Computed values

crystal; symmetry; system; method; result; measured
chalcopyrite BeSnAs2; -; -0.5% uniaxial deformation along [110]; PET-OMAD-S+D3(BJ) (machine-learned potential); frequency of the lowest Γ-point optical mode (negative values denote imaginary frequencies) 69.29 cm⁻¹; -
calcium zinc nitride (Ca2ZnN2); I4/mmm, #139; -; GGA-PBEsol; "frequency of the lowest Γ-point optical mode (negative values denote imaginary frequencies) 160.9 cm⁻¹; κl,avg (300 K) 11.36 W m-1 K-1; lattice contribution to the thermal conductivity normal to the c axis at 300 K 9.963 W m-1 K-1; lattice thermal conductivity κL along c at 300 K 14.15 W m-1 K-1; orientation-averaged phonon thermal conductivity at 300 K for isotopically pure material 12.11 W m-1 K-1"; -
WTaAl2 intermetallic; P4/mmm, #123; lattice fixed to that of TiTaAl2; PET-OMAD-S (machine-learned potential); frequency of the lowest Γ-point optical mode (negative values denote imaginary frequencies) 79.23 cm⁻¹; -
rock-salt scandium monosulfide; -; biaxially strained by +2% in the (111) plane; GGA-PBEsol; "frequency of the lowest Γ-point optical mode (negative values denote imaginary frequencies) 312.2 cm⁻¹; c-axis resistivity due to electron-phonon scattering at 300 K 31.99 uOhm cm; λe-ph 0.863; mean free path of electrons at 300 K 2.773 nm"; "unstrained ScS (Fm-3m): resistivity = 20 μΩ cm (300 K); unstrained ScS (rocksalt, Fm-3m): electron–phonon coupling constant = 0.61 (ceramic, by McMillan's formula, specific heat with McMillan formula)"